In experiments on GeSe (Pnma), the smallest direct gap is 1.15 eV (single crystal, room-temperature absorption). In experiments on GeSe (orthorhombic), the band gap is 1.2 eV (approximate value). We ran DFT-HSE06 on germanium selenide (space group I4/m) and found that its theoretical least direct gap is 1.51 eV and its theoretical band gap with spin-orbit coupling is 1.28 eV.
When RbMnSnBr5 (space group C2/c) is calculated with r2SCAN+U+rVV10, the theoretical least direct gap is 2.92 eV and the theoretical band gap with spin-orbit coupling is 2.68 eV.